Simulation summary

- HfSi2O6 (C2/c): r2SCAN volume 13.1 Å³/atom
- hexagonal MgNi2 (P63/mmc): r2SCAN interband ε2 (0.5 eV) 95, interband ε2 (0.75 eV) 58, interband ε2 (1 eV) 36, interband ε2 (1.25 eV) 27, interband ε2 (1.5 eV) 23, interband ε2 (2 eV) 20
- rhombohedral Rb5CuSbAs (R3m): PBEsol mean electron effective mass 0.18 m_e
- tetragonal ScZr2TiO (P4/mmm): r2SCAN volume 17.8 Å³/atom
- cubic RhSn2 (Fm-3m): r2SCAN volume 21.4 Å³/atom; vs experimental value: RhSn2 (I4/mcm): volume 19.37 Å³/atom (diffraction)
- tetragonal HfTiPd2 (P4/mmm): r2SCAN wavelength (dip in reflectance) 430 nm, reflectance (dip in reflectance) 35 %
- antifluorite magnesium methanide, (001) plane strained biaxially by +3%: PBEsol lowest optical phonon at the zone centre (negative if imaginary) 333.9 cm⁻¹
- tetragonal TlInPo2 (I4/mcm): HSE06 calculated least direct gap 0.61 eV, calculated band gap with spin-orbit coupling 0.25 eV, calculated least direct gap with spin-orbit coupling 0.31 eV
- orthorhombic Sc3Pd2Al9 (Immm): r2SCAN resistivity times mean free path along worst axis 34.8 ×10⁻¹⁶ Ω m²
- CuAsSe (Pnma), (011) surface: r2SCAN surface energy 0.40 J/m2
- Ca2Ir4GeP3 (P-4m2): r2SCAN field gradient Vzz (Ca) 1.12 ×10²¹ V/m², field gradient's asymmetry (Ca) 0.53, quadrupole coupling size (Ca) 1.11 MHz, highest NQR line (Ca) 0.231 MHz, field gradient Vzz (Ge) -9.25 ×10²¹ V/m², field gradient's asymmetry (Ge) 0.00
- orthorhombic barium orthothiosilicate (Ba2SiS4) (Pnma): PBEsol ΔSCF, scaled to measurement estimated energy of Ce³⁺'s lowest 4f-5d absorption 3.21 eV